vacancy-ordered double perovskite TcCs2Cl6 in Fm-3m by r2SCAN+rVV10 => cesium phonon band centre 60 cm^-1, technetium phonon band centre 192 cm^-1, chlorine phonon band centre 175 cm^-1
Ni3CoMn2Sc2 in Fmmm by SevenNet-l3i5 (machine-learned potential) (remark: doubtful: it relaxed to a cell whose proportions differ from the given one's by over 8%) => E_form -0.28 eV atom⁻¹
PaCs2OCl5 in I4mm by r2SCAN+rVV10 => effective hole mass parallel to the ab plane 14 m_e, m*h,∥c 5.1 m_e
Cr5Si3 in I4/mcm by PBE0 => E_form -0.02 eV atom⁻¹; vs observed: formation enthalpy = -64 kcal/mol (298 K)
Rb3SmB2O6 in P-3m1 by r2SCAN shifted to the HSE06 gap (remark: 4f levels left out) => threshold energy for direct absorption of 1 per micrometer 5.49 eV, calculated absorption onset energy minus bandgap 1.11 eV, threshold energy for direct absorption of 10 per micrometer 6.79 eV, linear absorption coefficient (direct transitions, 589 nm) 0.00 per μm, ideal PCE at 0.5 μm absorber thickness (direct transitions only) 0.0 %
WMoB2 in Amm2 by r2SCAN meta-GGA => density of states at the Fermi level with spin-orbit coupling 0.40 per eV per atom
VCrSrO5 in C2/c by r2SCAN+U and HSE06 => ωLO,max 914 cm^-1
CdHo2Ge2 in P4/mbm by r2SCAN meta-GGA => V/N 21.8 A^3/atom
Cu6SrO4 in Pban by r2SCANh => calculated band gap 1.85 eV
amorphous germanium silicon oxide (Ge0.58Si0.42O2) by r2SCAN+rVV10 (remark: a learned potential made the glass; this method failed its lab check; its conductivities tend to be low) => Allen-Feldman thermal conductivity at 600 K 0.730 W/mK
FeGa2S4 in P-3m1 by r2SCAN+rVV10 => largest atom-resolved magnetic moment 3.43 Bohr magnetons, net magnetization 0.00 T, E(lowest non-FM order) − E(FM) -10 meV per magnetic atom
Fe2PdPt9 in P4/mmm by r2SCAN meta-GGA => electronic DOS at the Fermi energy 0.73 per eV per atom
AlNiNb in Imma, (031) slab by r2SCAN meta-GGA => E_surf 2.59 J/m2
NpNa2KO4 in Fmmm by r2SCAN+U => net spin moment 0.00 μ_B/atom
Al3B4N7 in R3m, +1% uniaxial strain along [11-20] by r2SCAN meta-GGA => harmonic average of the effective mass of holes over crystal directions 0.864 m_e, strain energy per atom 0.893 meV per atom, σ_uniaxial (tensile > 0) 3.910 GPa
NbNiRh2 in P4/mmm by r2SCAN meta-GGA => zz component of the Nb electric-field-gradient tensor in its principal axis system -0.74 ×10²¹ V/m², asymmetry parameter η of the Nb EFG tensor 0.00, Nb quadrupolar coupling magnitude 5.71 MHz, highest pure quadrupole resonance frequency of niobium 0.952 MHz, zz component of the Ni electric-field-gradient tensor in its principal axis system -1.30 ×10²¹ V/m², asymmetry parameter η of the Ni EFG tensor 0.00
Rh2Ti2La in I4/mmm by r2SCAN meta-GGA => La 5d partial density of states at the Fermi level per eV per La atom 1.05, La 4f partial density of states at the Fermi level per eV per La atom 0.091, Ti 3d partial density of states at the Fermi level per eV per Ti atom 1.28, Rh 4d partial density of states at the Fermi level per eV per Rh atom 0.20
ZnAs in Cm by r2SCAN meta-GGA => V/N 20.6 A^3/atom; vs observed: ZnAs (Pbca): volume = 19.46 Å³/atom (100 K, diffraction)
GaBa5Br5 in C2/m by r2SCAN+rVV10 => volume-normalized absorption cross section of a small nanosphere in water (400–700 nm) 18 μm²/μm³, volume-normalized absorption cross section of a small nanosphere in water (700–1350 nm) 12 μm²/μm³
pyrazine (C4H4N2), (102) slab by r2SCAN+rVV10 => E_surf 0.17 J/m2
ClO2BF4 in Cc by r2SCAN+rVV10 => Pugh's ductility index (B/G) 1.68, longitudinal wave velocity 3.66 km/s, sound velocity vT (shear mode) 2.11 km/s, vm 2.34 km/s, Debye characteristic temperature 301 K, κL,min 0.82 W/mK
huntite-type LaFe3B4O12 by r2SCAN+U and HSE06 => centre of the most intense infrared absorption band 1184 cm^-1, IIR of the strongest band 6023 km/mol, total IR intensity 22968 km/mol, ωLO,max 1425 cm^-1
GaPtTm in Pnma by r2SCAN meta-GGA => volume-normalized absorption cross section of a small nanosphere in water (400–700 nm) 21 μm²/μm³, volume-normalized absorption cross section of a small nanosphere in water (700–1350 nm) 6.2 μm²/μm³
Ir3ScB2 in P6/mmm, neutral V(Sc), Sc-rich by r2SCAN meta-GGA (remark: Another defect let the crystal relax to a form that is 3 meV per atom lower, so the crystal may be unstable, though in a metal so small a gain may come from the sampling of k-points) => unrelaxed formation energy E_f 3.56 eV, ΔM_tot 1.7 Bohr magnetons
cubic perovskite TaLiO3 by DFT (PBEsol) => Poisson's ratio νH in the Hill approximation 0.278, aggregate compressional wave velocity VP 7.396 km/s, polycrystalline shear wave velocity 4.099 km/s, ΘD (elastic) 591.8 K; vs observed: TaLiO3 (R3c): longitudinal speed of sound = 6.19 km/s, transverse speed of sound = 3.6 km/s, Debye temperature = 504 K (from elastic constants, tantalum-rich crystal); TaLiO3 (trigonal, R3c): Poisson's ratio = 0.207 (298 K, Hill average of measured adiabatic single-crystal elastic constants)
Ga5Cd10Cu4LiS20 in P2 by r2SCAN meta-GGA => ρ_calc 4.50 g/cm^3, E_compound − E_competing phases 46 meV per atom, E_coh per atom 3.28 eV atom⁻¹
sulvanite Cu3NbS4 in P-43m, holes by r2SCAN with spin–orbit coupling => maximum power factor per unit relaxation time (PF/τ) at 300 K 14 ×10¹⁰ W/(m K² s), maximum power factor per unit relaxation time (PF/τ) at 600 K 37 ×10¹⁰ W/(m K² s), maximum power factor per unit relaxation time (PF/τ) at 900 K 52 ×10¹⁰ W/(m K² s)
AlCu5Ni6 in Immm by SevenNet-0 (machine-learned potential) => wavenumber of the lowest-lying optical phonon at the Brillouin zone centre (negative if imaginary) 96.88 cm^-1
SrPb2Br6 in R-3m, on the lattice of CaPb2Br6 by HSE06 hybrid DFT => calculated minimum direct band gap 3.500 eV
Al2LiSbO6 in R3 by r2SCAN meta-GGA => V/N 9.5 A^3/atom
Fr2NaScBr2Cl4 in I4/mmm by DFT (PBEsol) => wavenumber of the lowest-lying optical phonon at the Brillouin zone centre (negative if imaginary) 22.77 cm^-1, relative permittivity εr (electronic contribution, averaged over directions) 3.228, static refractive index n(0) averaged over directions 1.797, Δn (ne − no) 0.018
C13H13ClCuN2O2 in P-1 by r2SCAN+rVV10 => NN H–O separation 0.98 Å, NN H–C separation 1.08 Å, NN N–C separation 1.29 Å, NN C–O separation 1.32 Å, NN N–Cu separation 1.94 Å, NN Cu–Cl separation 2.20 Å